Calculated properties

crystal; space group; case; theory; remark; ω_max(Γ) [1/cm]; measured
WPo3O9; No. 173; -; r2SCAN+rVV10; without LO-TO splitting; 800; -
zinc-blende boron monophosphide; -; at 2 GPa; GGA-PBEsol; without LO-TO splitting; 819; BP (zinc blende, F-43m) at ambient pressure: highest zone-centre phonon = 794 cm⁻¹ (300 K, Raman scattering)
TiRuAl; No. 107; -; GGA-PBEsol; without LO-TO splitting; 387; -
Fe2Ni; No. 12; -; MACE-MPA-0 (machine-learned potential); without LO-TO splitting; 231; -
NaCl-type sodium bromide; -; -; PET-OMAD-S (machine-learned potential); without LO-TO splitting; 135; NaBr (Fm-3m): highest zone-centre phonon = 135 cm⁻¹ (film, far-infrared transmission)
vanadium disilicide; No. 139; -; PET-MAD-S 1.6 (machine-learned potential); without LO-TO splitting; 423; -
GaBP2; No. 156; -; PET-OMat-S (machine-learned potential); without LO-TO splitting; 685; -
aluminium antimonide; No. 216; -; GGA-PBEsol; without LO-TO splitting; 312; highest zone-centre phonon = 319 cm⁻¹ (infrared reststrahlen reflectivity)